First-principles data

rhombohedral TiV3O6 (R3) / DFT-r2SCAN / volume: 10.2 Å^3/atom
trigonal Ba3FeTa2O9 (P-3m1), biaxial ε_∥ = -1.5%, (0001) plane / CHGNet 0.3.0 (machine-learned potential) / volume: 14.1 Å^3/atom
monoclinic AgPu2O8 (C2/m) / DFT-r2SCAN / volume: 14.7 Å^3/atom
rhombohedral NaYbSe2 (R-3m) / DFT-r2SCAN / volume: 25.1 Å^3/atom [expt.: volume 24.67 Å³/atom (298 K, diffraction)]
orthorhombic gallium niobate (Cmcm) / DFT-r2SCAN / volume: 12.5 Å^3/atom [expt.: GaNbO4 (C2): volume 12.59 Å³/atom (diffraction)]
orthorhombic Y6AgGa2 (Immm) / DFT-r2SCAN / volume: 27.1 Å^3/atom
VPt5 (P4/mmm) / TM / volume: 14.7 Å^3/atom
monoclinic Y2Rh2Al (C2/c) / DFT-r2SCAN / volume: 20.2 Å^3/atom
orthorhombic AuCAs (Cmcm) / r²SCAN+rVV10 / volume: 16.4 Å^3/atom
tetragonal ZrPd6Pt2 (P42/mnm) / DFT-r2SCAN / volume: 15.5 Å^3/atom
SnPbMg2Se2Te2 (P3m1), -2% biaxial strain in the (0001) plane / WC / volume: 30.3 Å^3/atom
tetragonal Ni6CuAgAl4 (I4/mmm) / PET-OMat-S (machine-learned potential) / volume: 12.3 Å^3/atom
fcc calcium (Fm-3m) / AM05 / volume: 41.2 Å^3/atom [expt.: volume 43.93 Å³/atom (298 K, diffraction)]
monoclinic HfZr3S6 (C2/m) / DFT-r2SCAN / volume: 20.3 Å^3/atom
RuB3 (P3m1) / DFT-r2SCAN / volume: 8.3 Å^3/atom
orthorhombic RbAgCu2I4 (I222) / r²SCAN+rVV10 / volume: 34.9 Å^3/atom
NbAgAu (P4/nmm) / DFT-r2SCAN / volume: 17.5 Å^3/atom
tetragonal La4Rh4PbSi3 (I4mm) / r²SCAN+SOC / volume: 22.5 Å^3/atom
orthorhombic Pr2Cu2O5 (Pbam) / DFT-r2SCAN / volume: 12.2 Å^3/atom
orthorhombic Mg5Au2Ga (Pbam) / DFT-r2SCAN / volume: 18.5 Å^3/atom
IrCuSi2 (C2/m) / DFT-r2SCAN / volume: 14.0 Å^3/atom
PdPt3Cu6 (P21/m) / DFT-r2SCAN / volume: 13.1 Å^3/atom
monoclinic Sr2AuGa2 (C2/m) / DFT-r2SCAN / volume: 27.6 Å^3/atom
monoclinic Zn2HfSnN4 (Pc) / DFT-PBEsol / volume: 13.3 Å^3/atom
tetragonal Ba4SbSe2 (I41/amd) / r²SCAN+rVV10 / volume: 40.9 Å^3/atom
rhombohedral Ag2RuBr6 (R-3) / optPBE-vdW / volume: 27.7 Å^3/atom
rhombohedral Rb6(PF6)F6 (R-3) / DFT-r2SCAN / volume: 23.6 Å^3/atom
orthorhombic ZrAg2 (Cmcm) / DFT-r2SCAN / volume: 18.8 Å^3/atom
ThTiO4 (I41/a) / DFT-HSE06 / volume: 13.0 Å^3/atom
rhombohedral antimony (R-3m) / r²SCAN+rVV10 / volume: 30.7 Å^3/atom [expt.: volume 30.14 Å³/atom (diffraction)]
triclinic C4H5N3O2 (P1), at a pressure of 3 GPa / optPBE-vdW (remark: doubtful: it relaxed to a cell whose proportions differ from the given one's by over 8%) / volume: 8.4 Å^3/atom [expt.: C4H5N3O2 (P1) at ambient pressure: volume 9.69 Å³/atom (105 K, diffraction)]
tetragonal ZrPtO4 (I41md) / DFT-PBEsol / volume: 11.8 Å^3/atom